We ran r2SCAN + spin-orbit coupling on rhombohedral Mn4Co8GaSi3 [R-3m, No. 166] and found that its spin magnetisation is 1.26 T.
We ran r2SCAN + spin-orbit coupling on tetragonal FeCo15Ni4 [P4/mmm, No. 123] and found that its spin magnetisation is 1.80 T.
When orthorhombic Fe2Rh5Al [Pbam, No. 55] is calculated with r2SCAN + spin-orbit coupling, the spin magnetisation is 1.04 T.
We ran r2SCAN + spin-orbit coupling on orthorhombic Cs2VF6 [Immm, No. 71] and found that its spin magnetisation is 0.06 T.
When Mn3Ga [Fm-3m] is calculated with r2SCAN + spin-orbit coupling, the spin magnetisation is 0.76 T. In the lab, Mn3Ga (D0_3, Fm-3m) shows a saturation magnetisation of 0.113 T (300 K, sputtered film on V (001)).
When tetragonal CoPtGa2 [P4/mmm, No. 123] is calculated with r2SCAN + spin-orbit coupling, the spin magnetisation is 0.23 T.
We ran r2SCAN + spin-orbit coupling on Ni12AlGe3 [P4/mmm] and found that its spin magnetisation is 0.11 T.
We ran r2SCAN + spin-orbit coupling on MnCo3 [I4/mmm] and found that its spin magnetisation is 2.26 T. When Co0.75Mn0.25 (alloy, Fm-3m) is measured, the saturation moment per atom is 0.5 μB (magnetisation).
When orthorhombic Zr4V3Mn5 [Amm2, No. 38] is calculated with r2SCAN + spin-orbit coupling, the spin magnetisation is 0.29 T.
When CrMnPtGa [F-43m] is calculated with r2SCAN + spin-orbit coupling, the spin magnetisation is 0.20 T.
We ran r2SCAN + spin-orbit coupling on tetragonal VCo6Ga [P4/mmm, No. 123] and found that its spin magnetisation is 0.86 T.
We ran r2SCAN + spin-orbit coupling on tetragonal FeNi14Si [P4/mmm, No. 123] and found that its spin magnetisation is 0.81 T.